SrO2 [C2/c, monoclinic]
functional: hybrid DFT (HSE06)
unit-cell edge length a: 7.145 angstrom
b-axis length: 3.866 angstrom
c-axis length: 7.429 angstrom
density ρ: 4.372 g cm⁻³
mean distance to the closest neighbouring atom: 1.826 angstrom
lattice angle β of the conventional cell: 117.7 deg
measured: SrO2 (tetragonal, I4/mmm): density = 4.78 g/cm³ (298 K)

NaTaN2 [R-3m, rhombohedral]
functional: DFT-PBEsol
unit-cell edge length a: 3.111 angstrom
c-axis length: 16.92 angstrom
density ρ: 8.146 g cm⁻³
mean distance to the closest neighbouring atom: 2.200 angstrom
measured: a = 3.13, c = 17.013 Å (293 K, powder X-ray diffraction)

Zr5Ge3 [P63/mcm], +1% biaxial strain in the (0001) plane
functional: DFT (r2SCAN)
unit-cell edge length a: 8.159 angstrom
c-axis length: 5.595 angstrom
density ρ: 6.941 g cm⁻³
mean distance to the closest neighbouring atom: 2.783 angstrom
shortest center-to-vertex distance in the Zr coordination polyhedron: 2.779 angstrom
longest Zr–neighbour distance in the first coordination sphere: 3.609 angstrom
measured: unstrained Zr5Ge3 (Mn5Si3 type, P63/mcm): density = 7.29 g/cm³ (x-ray density); unstrained Zr5Ge3 (P63/mcm): a = 7.99 Å

U2RhC2 [I4/mmm, tetragonal]
functional: DFT-PBEsol
unit-cell edge length a: 3.419 angstrom
c-axis length: 12.32 angstrom
density ρ: 13.90 g cm⁻³
mean distance to the closest neighbouring atom: 2.174 angstrom
measured: a = 3.464 Å (filled MoSi2 type)

MoPt2Cu [Pmmm, orthorhombic]
functional: DFT (r2SCAN)
unit-cell edge length a: 2.749 angstrom
b-axis length: 3.865 angstrom
c-axis length: 5.410 angstrom
density ρ: 15.88 g cm⁻³
mean distance to the closest neighbouring atom: 2.700 angstrom

Ti6NbAl5 [Cmmm, orthorhombic], (010) plane strained biaxially by +0.8%
functional: DFT (r2SCAN)
unit-cell edge length a: 4.558 angstrom
b-axis length: 13.56 angstrom
c-axis length: 6.393 angstrom
density ρ: 4.328 g cm⁻³
mean distance to the closest neighbouring atom: 2.721 angstrom
shortest center-to-vertex distance in the Ti coordination polyhedron: 2.682 angstrom

SbS2 [C2/m, monoclinic], C2/m starting geometry
functional: r²SCAN+D3(BJ)
unit-cell edge length a: 15.28 angstrom
b-axis length: 3.902 angstrom
c-axis length: 11.56 angstrom
density ρ: 4.329 g cm⁻³
mean distance to the closest neighbouring atom: 2.332 angstrom
lattice angle β of the conventional cell: 124.1 deg

MgPb3SnS5 [R3m]
functional: DFT (r2SCAN)
unit-cell edge length a: 4.078 angstrom
c-axis length: 50.80 angstrom
density ρ: 6.297 g cm⁻³
mean distance to the closest neighbouring atom: 2.866 angstrom
shortest interatomic contact: 2.717 angstrom

EuZn2P2 [P-3m1, trigonal]
functional: B3LYP
unit-cell edge length a: 4.147 angstrom
c-axis length: 7.126 angstrom
measured: a = 4.078, c = 6.983 Å (15 K, powder XRD)

YRhAl4Ge2 [R-3m]
functional: DFT (r2SCAN)
unit-cell edge length a: 4.096 angstrom
c-axis length: 31.60 angstrom
density ρ: 4.830 g cm⁻³
mean distance to the closest neighbouring atom: 2.576 angstrom
shortest interatomic contact: 2.504 angstrom

WMoSSe3 [Pm, monoclinic], -1.6% uniaxial deformation along [010]
functional: r²SCAN+D3(BJ)
unit-cell edge length a: 5.677 angstrom
b-axis length: 3.215 angstrom
c-axis length: 12.93 angstrom
density ρ: 7.720 g cm⁻³
mean distance to the closest neighbouring atom: 2.460 angstrom
shortest center-to-vertex distance in the Mo coordination polyhedron: 2.401 angstrom

ZnIn2Se4 [P-42m]
functional: hybrid DFT (HSE06)
unit-cell edge length a: 5.807 angstrom
c-axis length: 5.735 angstrom
density ρ: 5.245 g cm⁻³
mean distance to the closest neighbouring atom: 2.522 angstrom
shortest center-to-vertex distance in the In coordination polyhedron: 2.603 angstrom
longest In–neighbour distance in the first coordination sphere: 2.603 angstrom
measured: ZnIn2Se4 (defect chalcopyrite, I-4): density = 5.44 g/cm³

NdB6 [Pm-3m]
functional: rVV10
unit-cell edge length a: 4.141 angstrom
measured: a = 4.126 Å (CaB6 type, single crystal, X-ray diffraction)

Mn3Ga [P6_3/mmc, hexagonal], external pressure of 2 GPa
functional: DFT-PBEsol
remark: not the ground state
unit-cell edge length a: 5.047 angstrom
c-axis length: 4.078 angstrom
density ρ: 8.657 g cm⁻³
mean distance to the closest neighbouring atom: 2.443 angstrom
shortest center-to-vertex distance in the Mn coordination polyhedron: 2.416 angstrom
longest Mn–neighbour distance in the first coordination sphere: 2.631 angstrom
measured: Mn3Ga (D0_19, P63/mmc): a = 5.31, c = 4.358 Å (sputtered film on Ru (0001)); Mn3Ga (tetragonal, I4/mmm) at ambient pressure: density = 7184 kg/m³ (300 K, from X-ray cell)

SrZrSe3 [Pnma, orthorhombic], -0.5% uniaxial deformation along [001]
functional: DFT (r2SCAN)
unit-cell edge length a: 9.062 angstrom
b-axis length: 3.992 angstrom
c-axis length: 14.50 angstrom
density ρ: 5.264 g cm⁻³
mean distance to the closest neighbouring atom: 2.754 angstrom
shortest center-to-vertex distance in the Sr coordination polyhedron: 3.181 angstrom

Mg2SiO4 [Cmc2_1, orthorhombic]
functional: hybrid DFT (HSE06)
unit-cell edge length a: 2.759 angstrom
b-axis length: 9.371 angstrom
c-axis length: 9.353 angstrom
density ρ: 3.865 g cm⁻³
mean distance to the closest neighbouring atom: 1.843 angstrom
measured: Mg2SiO4 (Pnma): density = 3.222 g/cm³ (300 K)

PtSeTe [P2_1/m, monoclinic]
functional: rVV10
unit-cell edge length a: 5.303 angstrom
b-axis length: 3.987 angstrom
c-axis length: 6.879 angstrom
density ρ: 9.172 g cm⁻³
mean distance to the closest neighbouring atom: 2.637 angstrom
avg. distance from Pt to its 6 NNs: 2.668 angstrom

Au3GaAl2 [P2_1/m, monoclinic]
functional: DFT (r2SCAN)
unit-cell edge length a: 6.273 angstrom
b-axis length: 3.469 angstrom
c-axis length: 9.683 angstrom

CsCl-type CsAu [Pm-3m, cubic]
functional: DFT (r2SCAN)
unit-cell edge length a: 4.280 angstrom
density ρ: 6.988 g cm⁻³
mean distance to the closest neighbouring atom: 3.706 angstrom
avg. distance from Cs to its 8 NNs: 3.706 angstrom
measured: a = 4.263 Å (CsCl type), density = 7.065 g/cm³ (CsCl type)

FePdPt2 [P4/mmm], -0.75% uniaxial strain along [110]
functional: DFT (r2SCAN)
unit-cell edge length a: 3.873 angstrom
c-axis length: 3.882 angstrom
density ρ: 15.76 g cm⁻³
mean distance to the closest neighbouring atom: 2.727 angstrom
shortest center-to-vertex distance in the Fe coordination polyhedron: 2.727 angstrom
longest Fe–neighbour distance in the first coordination sphere: 2.749 angstrom

EuAg2Si2 [I4/mmm]
functional: DFT-PBEsol
unit-cell edge length a: 4.209 angstrom
c-axis length: 10.51 angstrom
density ρ: 7.563 g cm⁻³
mean distance to the closest neighbouring atom: 2.588 angstrom
shortest center-to-vertex distance in the Eu coordination polyhedron: 3.191 angstrom
longest Eu–neighbour distance in the first coordination sphere: 3.366 angstrom
measured: a = 4.309, c = 10.49 Å (diffraction)

MgHg4SeTe4 [Imm2, orthorhombic], external pressure of 2 GPa
functional: DFT (r2SCAN)
unit-cell edge length a: 4.534 angstrom
b-axis length: 4.533 angstrom
c-axis length: 31.38 angstrom
density ρ: 7.293 g cm⁻³
mean distance to the closest neighbouring atom: 2.734 angstrom
shortest center-to-vertex distance in the Hg coordination polyhedron: 2.693 angstrom

BaCdOSe [P63mc], +0.75% biaxial strain in the (0001) plane
functional: DFT (r2SCAN)
unit-cell edge length a: 4.341 angstrom
c-axis length: 12.57 angstrom
density ρ: 5.583 g cm⁻³
mean distance to the closest neighbouring atom: 2.384 angstrom
shortest center-to-vertex distance in the Cd coordination polyhedron: 2.125 angstrom
longest Cd–neighbour distance in the first coordination sphere: 2.125 angstrom

H3GaNF3 [Aem2, orthorhombic], (010) plane strained biaxially by +1.5%
functional: DFT (r2SCAN)
unit-cell edge length a: 5.537 angstrom
b-axis length: 5.396 angstrom
c-axis length: 9.766 angstrom
density ρ: 3.272 g cm⁻³
mean distance to the closest neighbouring atom: 1.461 angstrom
shortest center-to-vertex distance in the F coordination polyhedron: 1.858 angstrom
measured: H3GaNF3 (Aem2): a = 5.446, b = 5.446, c = 9.866 Å (diffraction, on the paper's own axes)